First-principles data

According to r2SCAN+rVV10, La6Sb3TeSe2 in C2/m has a worst-axis resistivity scaling figure of merit ρ_0 × λ of 29.3 ×10⁻¹⁶ Ω m².
At the r2SCAN+rVV10 level, the niobium platinum selenide NbPtSe4 in Cm shows an average volume of platinum atoms by Bader partitioning of 17.5 Å³, an average volume of niobium atoms by Bader partitioning of 13.0 Å³ and an average volume of selenium atoms by Bader partitioning of 25.9 Å³.
At the DFT (r2SCAN) level, FeIr2 in C2/m shows a bulk modulus B of 279 GPa.
According to r2SCAN+rVV10, the rubidium neodymium telluride RbNdTe4 in P4/nbm has a pressure dependence ∂ν_i/∂P of the highest-frequency vibration of 3.6 cm-1/GPa, a Grüneisen parameter of the highest-frequency mode of 0.55, a lowest Grüneisen parameter among modes from 50 cm-1 upward of 0.47 and a K of 28 GPa.
According to r2SCAN+U, Ca2ZrWO6 in P21/c has a conduction-band density-of-states effective mass of 2.9 m_0, an effective density of states in the conduction band at 300 K of 1.3e+20 per cm³, a gap to the next-higher conduction band in the same spin channel of 0.04 eV, an effective hole mass of 5.3 m_0, a density of states effective mass of holes of 10 m_0 and a N_V (300 K) of 8.1e+20 per cm³.
According to r2SCAN with HSE06 band edges, a V_La center in lanthanum tungsten oxide La2WO6 in Pmn21 (site 2a at 0 0.04 0, in the growth that favours it most) (remark: further charges may be stable) has a formation energy at the VBM for charge state +3 of 0.59 eV, a formation energy at the VBM for charge state +2 of 1.15 eV, a formation energy at the VBM for charge state +1 of 2.39 eV, a formation energy at the VBM for charge state 0 of 3.87 eV, a formation energy at the VBM for charge state -1 of 5.44 eV and a formation energy at the VBM for charge state -2 of 7.16 eV.
At the hybrid DFT (HSE06) level, the lead magnesium selenide Pb3Mg2Se5 in R-3m (+2% biaxial strain in the (11-20) plane) shows a mean atomic volume of 26.2 Å³ per atom.
According to rVV10, TiWS2Se2 in P-3m1 (+1% biaxial strain in the (0001) plane) has a mean atomic volume of 20.9 Å³ per atom.
At the r2SCAN+rVV10 level, C12H12CoO6 in P21/c shows a local magnetic moment on Co of 2.59 μB.
At the DFT (r2SCAN) level, intermetallic BaZn2In2 in I4/mmm shows an elastic stiffness constant C11 of 86.5 GPa, an elastic stiffness constant C12 of 16.7 GPa, an elastic stiffness constant C13 of 35.5 GPa, an elastic stiffness constant C33 of 79.5 GPa, an elastic stiffness constant C44 of 39.8 GPa and an elastic stiffness constant C66 of 28.4 GPa.
According to RPBE, the (201) surface of La4C5 in Pbam has an E_ads(N) from RPBE of -1.51 eV.
At the r2SCAN with HSE06 band edges level, a Zr_Y center in lanthanum yttrium oxide La3YO6 in R-3 (site 3a at 0 0 0) (remark: further charges may be stable) shows a luminescence band width at 300 K for capture of a hole by the defect with charge 0 of 0.62 eV.
At the DFT (r2SCAN) level, AgHfO(AsO4) in C2/c (remark: has imaginary modes) shows a most negative phonon frequency of -17 cm⁻¹ and a frequency of the highest phonon mode of 930 cm⁻¹.
At the r2SCAN+rVV10 level, ScPoI in Pmmn shows a hole eff. mass (a direction) of 0.17 m_0 and a m_h* along b of 0.40 m_0.
According to sX-LDA, the niobium oxide Nb2O5 in Fdd2 has a calculated E_gap of 5.32 eV. When Nb2O5 (amorphous) is measured, the band gap is 3.4 eV.
At the r2SCAN + SOC level, intermetallic SrLaY2Co in P4/mmm shows a Co orbital magnetic moment (spin quantization axis along c) of 0.042 μB.
According to r2SCAN shifted to the HSE06 gap, KBi3O4Cl2 in Amm2 has an E_onset (direct absorption, α = 1/μm) of 3.82 eV, a calculated E_onset − E_g of 0.27 eV, an E_onset (direct absorption, α = 10/μm) of 4.67 eV, an optical absorption coefficient for vertical transitions at a wavelength of 589 nm of 0.00 per μm and a limiting efficiency of a 0.5-micrometre-thick solar cell based on the direct absorption spectrum of 0.2 %.
According to DFT (r2SCAN), the cesium cerium chloride Cs2CeCl6 in Fm-3m has a ρ of 3.35 g/cm^3, a signed distance to the hull of all other phases (positive above) of 5 meV per atom and an E_coh per atom of 3.82 eV atom⁻¹.
At the DFT (r2SCAN) level, the tin osmium oxide Sn15Os3O14 in Cm shows a mean atomic volume of 17.1 Å³ per atom. Experimentally, it has a volume of 16.86 Å³/atom (293 K, diffraction).
At the DFT (r2SCAN) level, intermetallic LaNi2Zn9 in I41/amd shows a La-5d N(E_F) per eV per La atom of 1.13, a La-4f N(E_F) per eV per La atom of 0.16, a Ni-3d N(E_F) per eV per Ni atom of 0.85 and a Zn-3d N(E_F) per eV per Zn atom of 0.011.
According to MEAM (force field), Mn2FeNi in I-4m2 has a mean atomic volume of 11.9 Å³ per atom.
According to DFT (r2SCAN), MgMn3SeTe3 in C2 has a CBM effective mass of 0.99 m_0.
According to r2SCAN+rVV10, C8H20N2O2S in C2/c has an electric field gradient (EFG) V_zz at oxygen nuclei of 12.5 ×10²¹ V/m², an asymmetry parameter η of the O EFG tensor of 0.19, a size of the O NMR quadrupolar coupling C_Q of 7.73 MHz, a frequency of the uppermost O NQR line of 2.30 MHz, an electric field gradient (EFG) V_zz at nitrogen nuclei of -9.85 ×10²¹ V/m² and an asymmetry parameter η of the N EFG tensor of 0.36.
According to DFT (r2SCAN), the magnesium zirconium nitride MgZr3N in Pm-3m has a magnetic moment of 0.00 μB/atom.
At the DFT (r2SCAN) level, the potassium chromium oxide K2Cr2O7 in C2/c shows an elastic stiffness constant C46 of -2.5 GPa.
According to DFT-PBEsol, ordered Sr3As1.5P0.5 in Cm has a calculated minimum direct band gap of 0.829 eV.
At the r2SCAN+rVV10 level, Y6BiAs2Te3 in C2/m shows a CIELAB lightness of 59, a colour parameter a* of 1, a b* coordinate in CIELAB colour space of -7 and a C* of 7.
According to DFT (r2SCAN), YbAgO2 in R-3m (at 600 K) has a frequency below which phonons contribute 50% of κ_L of 73 cm⁻¹ and a frequency below which phonons contribute 90% of κ_L of 172 cm⁻¹.
At the HSE06+BSE level, double perovskite Ba2ZnWO6 shows a lowest direct exciton binding energy of 0.925 eV, a lowest bright exciton energy of 4.110 eV and an index of refraction n at a wavelength of 589 nm accounting for electron-hole attraction of 2.276.
At the r2SCAN with HSE06 band edges level, a V_Cu center in CuHg2BS4 in I-4 shows an E(0/−) - E_VBM of 0.03 eV and an E_CBM - E(0/−) of 1.23 eV.
At the hybrid DFT (HSE06) level, CaCO3 in P321 shows a calculated direct band gap of 7.41 eV and a calculated fundamental gap including spin–orbit effects of 7.04 eV.
According to AFQMC on cohesion (with the RPA's size correction), the potassium barium phosphide KBaP in P-62m has an auxiliary-field QMC cohesive energy E_coh of 2.86 eV atom⁻¹ and a fraction of the cohesive energy due to electron correlation of 48 %.